At the DFT-r2SCAN level, La2TiS5 in Pnma shows a volume of 21.2 A^3/atom.

According to OFR2, InAl₃NSb₃ in R3m has a volume of 25.4 A^3/atom.

According to DFT-r2SCAN, VMo₂C₂ in R3̄m has a volume of 11.0 A^3/atom.

According to DFT-r2SCAN, Na₂CdSiSe₄ in I4̄2m has a volume of 24.0 A^3/atom.

At the GAM level, rock-salt indium(III) phosphide (+0.8% uniaxial strain along [110]) shows a volume of 21.8 A^3/atom. When unstrained InP (F-43m) is measured, the volume is 25.41 Å³/atom (diffraction).

According to DFT-r2SCAN, TlLa2NpO8 in P2/m has a volume of 14.8 A^3/atom.

According to GAM, dimolybdenum carbide (Mo₂C) in P3̄1m has a volume of 12.2 A^3/atom.

According to DFT-r2SCAN, KLi₃TiO₄ in P1̄ has a volume of 11.7 A^3/atom.

At the PET-OMat-S (machine-learned potential) level, Ag₂HgBr₂I₂ in P1 shows a volume of 37.2 A^3/atom.

According to PBEsol+D3(BJ), Au₂HgGeS₂Te₂ in C2 has a volume of 24.6 A^3/atom.

At the PET-OMAD-S (machine-learned potential) level, Mg₂Y in I4/mmm (remark: doubtful: it relaxed to a cell whose proportions differ from the given one's by over 8%) shows a volume of 25.2 A^3/atom. In the lab, Mg2Y (P63/mmc) shows a volume of 25.47 Å³/atom (diffraction).

At the rVV10 level, 1T-silicon ditelluride (-1.2% uniaxial strain along [1-100]) shows a volume of 28.6 A^3/atom.

At the DFT-r2SCAN level, Y₂PdAl₆ in P3̄m1 shows a volume of 18.9 A^3/atom.

According to PET-OMat-S (machine-learned potential), Nb3Ru2Mo in Amm2 has a volume of 16.4 A^3/atom.

At the PET-OMAD-S (machine-learned potential) level, RbKAuSb in P2₁/m shows a volume of 34.4 A^3/atom.

According to DFT-PBEsol, Au₂InPd₂Sb in P4̄m2 has a volume of 20.2 A^3/atom.

According to DFT-r2SCAN, TiNi₄PtAl₂ in I4/mmm has a volume of 12.2 A^3/atom.

At the DFT-r2SCAN level, PdAuZn₄ in C2/m shows a volume of 14.5 A^3/atom.

According to DFT-r2SCAN, Mn₂FeGe₃ in Cmmm has a volume of 14.9 A^3/atom.

According to DFT-r2SCAN, Zr₆CuTe₂ in P6̄2m has a volume of 21.5 A^3/atom.

According to DFT-PBE, Cs₂Hg₆S₇ in P4₂nm has a volume of 29.2 A^3/atom. Experimentally, it has a volume of 27.62 Å³/atom (215 K, diffraction).

According to optB88-vdW, 3R graphite (carbon) (at 1.5 GPa) has a volume of 8.5 A^3/atom. As measured, C (R-3m) at ambient pressure has a volume of 8.74 Å³/atom (diffraction).

According to DFT-PBEsol, rock-salt rubidium chloride has a volume of 35.0 A^3/atom. Measurements on RbCl (Fm-3m) find a volume of 35.63 Å³/atom (diffraction).

At the DFT-r2SCAN level, CdPd5As in P4/mmm shows a volume of 16.1 A^3/atom.